OsO2 (space group P42/mnm) (at 7.5 GPa) was studied in PET-OMAD-S (machine-learned potential), where its shear modulus (Hill average) equals 72.87 GPa, its Young's modulus (Hill average) equals 203.0 GPa, its elastic constant C11 equals 325.6 GPa, its elastic constant C12 equals 314.1 GPa, its elastic constant C13 equals 240.6 GPa and its elastic constant C33 equals 673.7 GPa.

Within r2SCAN, trigonal NaLa₃I₄ (space group No. 164) is found to have a formation energy of -1.3 eV/atom.

orthorhombic Ba₂ZnSe₃ (space group No. 62) was studied in r2SCAN+rVV10, where its density equals 5.42 g/cm³, its energy above competing phases equals -17 meV/atom and its cohesive energy equals 4.26 eV/atom.

Within VASP (PBEsol with hybrid band edges), InSe, doped with 10^18.1 cm⁻³ P, grown at 650 °C with anion share 1 (remark: in holes, at the solubility limit) is found to have a log10 of the doping limit per cm³ of 1.273.

Within PBEsol, MgZnO2 (space group P4/mmm) is found to have a volume of 10 Å³/atom.

Within r2SCAN+rVV10, hexagonal SnNb₃S₆ (space group No. 182) is found to have a formation energy of -1.2 eV/atom.

Within PET-OMat-S (machine-learned potential), the (110) surface of VCoSi (space group F-43m) (11.5 Å film) is found to have a surface energy of 2.5 J/m2.

Within r2SCAN, cubic Pb₂ZnF₆ (space group No. 225) is found to have a formation energy of -2.4 eV/atom.

Within PBEsol, tetragonal NiCu (space group No. 141) is found to have a lattice constant a of 3.518 Å, a lattice constant c of 6.965 Å, a density of 9.419 g/cm³ and a mean distance to the nearest neighbour of 2.475 Å.

hexagonal SrO (space group No. 194) was studied in HSE06, where its theoretical least direct gap equals 4.84 eV. Experimentally, SrO (phase not stated) has a smallest direct gap of 5.79 eV (2 K, at X).

Sb2O3 (space group Ama2) was studied in r2SCAN, where its theoretical least direct gap equals 3.77 eV. Measurements on Sb2O3 (Pccn) find a band gap of 3.32 eV (powder, UV-Vis diffuse reflectance).

cubic ScAgSn (space group No. 216) was studied in r2SCAN, where its formation energy equals -0.5 eV/atom.

GaAs was studied in PET-OMAD-S (machine-learned potential), where its volume equals 23 Å³/atom. Experiment gives GaAs (F-43m) a volume of 22.59 Å³/atom (diffraction).

ThTi2O6 (space group C2/m) was studied in PBE, where its formation energy equals -3.3 eV/atom. In experiments on it, the formation enthalpy is -3097 kJ/mol (298 K, oxide melt drop solution calorimetry).

Within r2SCAN+rVV10, Li6LaGe2 (space group R-3m) (no spin) is found to have a density of 2.84 g/cm³, a cohesive energy of 2.83 eV/atom and a states at Fermi level of 0.422 per eV per atom.

trigonal Sc₂C (space group No. 164) (on the lattice of Ta2C) was studied in PBE, where its lowest optical phonon at the zone centre (negative if imaginary) equals 250.7 cm⁻¹.

Within GW (G₀W₀@r2SCAN), orthorhombic V₂O₅ (space group No. 26) is found to have a theoretical band gap of 3.1 eV. Measurements on V2O5 (Pmmn) find a band gap of 2.17 eV.

Within r2SCAN, tetragonal Nb₂Sn₄Sb (space group No. 127) is found to have a formation energy of 0.2 eV/atom.

Within r2SCAN+rVV10, tetragonal Gd₂CuSb₄ (space group No. 115) is found to have a largest atomic moment of 7.08 μB, a magnetisation of 0.00 T, a size of the spin polarisation at Fermi level of 0.0 % and a lead of parallel spins over the best other order of -8 meV per magnetic atom.

Within r2SCAN, monoclinic Ag₅Pb₂O₆ (space group No. 12) is found to have a volume of 16 Å³/atom. When Ag5Pb2O6 (P-31m) is measured, the volume is 15.13 Å³/atom (diffraction).

cubic PdBe₃B (space group No. 198) was studied in r2SCAN, where its density equals 5.16 g/cm³, its cohesive energy equals 4.30 eV/atom and its states at Fermi level equals 0.15 per eV per atom.

rhombohedral NaVO₃ (space group No. 161) was studied in G₀W₀@r2SCAN, where its least direct gap by G0W0 from r2SCAN equals 3.99 eV and its excess of the least direct gap over the band gap by G0W0 from r2SCAN equals 0.23 eV. When NaVO3 (C2/c) is measured, the band gap is 3.1 eV (powder, 295 K, diffuse reflectance).

tetragonal TaNbC₂ (space group No. 123) was studied in r2SCAN, where its volume equals 11 Å³/atom.

Within PET-OMAD-S (machine-learned potential), hexagonal MoP (at 2 GPa) (remark: without LO-TO splitting) is found to have a highest zone-center phonon frequency of 406 cm-1. Experiment gives MoP (P-6m2) at ambient pressure a highest zone-centre phonon of 409 cm⁻¹ (single crystal, Raman at room temperature).